Simulation summary

crystal, space group, case, theory, result, observed
Li6B2H, P-6m2, -, DFT (PBE), theoretical band-gap energy 0.00 eV, -
Na2BrF, P4/mmm, -, DFT (PBE), enthalpy of formation -1.99 eV atom⁻¹, -
SrPtCl₆, "R3̄m, No. 166", -, the Bethe-Salpeter equation (on r2SCAN's bands), total oscillator strength of the lowest bright exciton 0.27 per nm³; singlet–triplet exchange splitting of the lowest exciton 312.7 meV; Eb^BSE (lowest singlet exciton) 1.220 eV; E(first bright exciton) − E(S1) 958 meV, -
HfV₂NbN₄, "P6̄m2, No. 187", -, DFT (PBEsol), minimum optical phonon frequency ω_min at the Γ point (imaginary modes negative) 92.17 1/cm, -
titanium monosilicide, "Cmmm, No. 65", "(100) facet, film 10.9 angstroms in thickness", BLYP, E_vac − EF 3.18 eV, -
K2TaCl6, I4/mmm, -, r2SCAN+rVV10, volumetric mass density 3.32 g/cm^3; formation energy with respect to competing phases 7 meV atom⁻¹; cohesive energy per atom 3.96 eV atom⁻¹, K2TaCl6 (phase not stated): density 3.017 g/cm³
TaSiAs, P4/nmm, -, r2SCAN meta-GGA, V/N 16.1 A^3/atom, volume 16.03 Å³/atom (diffraction)
Ra₂Hg₂Pb, "Immm, No. 71", -, r2SCAN+rVV10, volumetric mass density 9.69 g/cm^3; formation energy with respect to competing phases 59 meV atom⁻¹; cohesive energy per atom 2.12 eV atom⁻¹; electronic density of states at the Fermi level N(EF) 0.67 per eV per atom, -
AlB₂P₂As, "I4̄m2, No. 119", +0.5% strain applied along the [001] axis, r2SCAN+D4, elastic strain energy 0.258 meV atom⁻¹; applied uniaxial stress (σ > 0 for tension) 1.152 GPa, -
molybdenum monophosphide, "I4₁md, No. 109", -, DFT (PBE), minimum optical phonon frequency ω_min at the Γ point (imaginary modes negative) 146.6 1/cm, -
α-tin(II) oxide, -, "sheet, 1 layer thick", PBE+D3(BJ), cleavage energy 0.56 J m⁻², -
La3ZnAg2, P-3m1, -, r2SCAN meta-GGA, V/N 27.4 A^3/atom, -
Rb₂LuSi₄O₁₀F, "P2₁/m, No. 11", -, "r2SCAN, Reuss's bound at 300 K", r2SCAN-calculated K_Reuss at 300 K 52.7 GPa, -
"CdTe, doped with 10^16.5 cm⁻³ Li, grown at 450 °C with anion share 1", -, -, VASP (PBEsol with hybrid band edges), log10 of the hole concentration in cm⁻³ 15.93; thermal ionisation energy of the acceptor 0.0498 eV; log₁₀ of the charge carried by compensating defects in e per cm³ 16.06; dopant chemical potential relative to saturation -0.471 eV, -
Hf₂Zr, "Pmmm, No. 47", -, r2SCAN meta-GGA, volumetric mass density 11.10 g/cm^3; formation energy with respect to competing phases 18 meV atom⁻¹; cohesive energy per atom 6.14 eV atom⁻¹; electronic density of states at the Fermi level N(EF) 0.65 per eV per atom, -
MgIrCuBe, "F4̄3m, No. 216", -, "phonons alone in r2SCAN, at 300 K", mean free path of conduction electrons at 300 K with the r2SCAN meta-GGA 13.7 nm, -
scheelite-type RbOsO₄, -, -, r2SCAN meta-GGA, V/N 18.9 A^3/atom, -
ThCuAl, "P6₃mc, No. 186", -, r2SCAN meta-GGA, volumetric mass density 8.29 g/cm^3; formation energy with respect to competing phases 54 meV atom⁻¹; cohesive energy per atom 4.79 eV atom⁻¹; electronic density of states at the Fermi level N(EF) 0.36 per eV per atom, -
perovskite KCuF3, I4/mcm, -, HSE06 hybrid DFT, bandgap calculated with the HSE06 hybrid functional 4.43 eV, -
Hg₉Te₅, "P3m1, No. 156", -, r2SCAN meta-GGA, volumetric mass density 8.66 g/cm^3; cohesive energy per atom 1.20 eV atom⁻¹; electronic density of states at the Fermi level N(EF) 0.19 per eV per atom, -
Sr₂Pb, "Pnma, No. 62", -, r2SCAN+rVV10, hole effective mass in the heaviest direction 1.60 m0; splitting between the top two valence bands at the VBM 0.32 eV; smallest vertical gap to the next band up among states near the conduction band edge 0.00 eV; smallest separation ΔE_min to the next band for near-edge hole states 0.23 eV; average effective mass of the heavier carrier 0.26 m0; e–h directional contrast 24.6, -
LaIr₃Si₂, "P6/mmm, No. 191", -, r2SCAN meta-GGA, enthalpy of formation -1.01 eV atom⁻¹, -
Sc₂Pt₂Sn, "P3m1, No. 156", -, r2SCAN meta-GGA, total magnetic moment per atom 0.00 Bohr magnetons per atom, -
NaPdSb, "Cmcm, No. 63", -, DFT (PBEsol), lowest principal resistivity ρ_min at 300 K (phonon scattering only) 78.27 μΩ·cm; resistivity anisotropy ρ_max/ρ_min 5.57; ρph(77 K) from Ziman's resistivity formula 34.48 μΩ·cm; phonon-limited TCR at 300 K 0.34 % per K; τ_Drude(300 K) 13.9 fs; unscreened plasma energy ħω_p calculated with the PBEsol functional 1.53 eV, -
Ba₂HfSe₄, "I4/mmm, No. 139", -, r2SCAN+rVV10, volumetric mass density 5.93 g/cm^3; formation energy with respect to competing phases 40 meV atom⁻¹; cohesive energy per atom 5.18 eV atom⁻¹, -
TiFeCoGa, F-43m, -, DFT (PBE), volumetric mass density 7.87 g/cm^3; formation energy with respect to competing phases -33 meV atom⁻¹; cohesive energy per atom 4.93 eV atom⁻¹; electronic density of states at the Fermi level N(EF) 0.11 per eV per atom, -
Cs₃TaO₄, "I4̄2m, No. 121", -, HSE06 hybrid DFT, theoretical minimum direct energy gap 4.89 eV, -
ZrMoSi, Pnma, (001) surface, r2SCAN meta-GGA, E_vac − EF 4.09 eV, -
TiOsS, F-43m, -, r2SCAN meta-GGA, V/N 16.0 A^3/atom, -
SrSn, Cmcm, (111) surface, DFT (PBE), surface energy γ 0.47 J m⁻², -
α-quartz GeO2, P3221, "(0001) surface, 9.4 Å film", HSE06@PBE, theoretical band-gap energy 4.90 eV, "bulk GeO2 (hexagonal, quartz type, P3121): band gap 6.6 eV"
"GaAs:Mg (N_Mg = 10^17.3 cm⁻³, T_growth = 600 °C, anion share = 0)", -, -, VASP (PBEsol with hybrid band edges), log10 of the hole concentration in cm⁻³ 17.27; thermal ionisation energy of the acceptor 0.0203 eV; dopant chemical potential relative to saturation -0.104 eV, -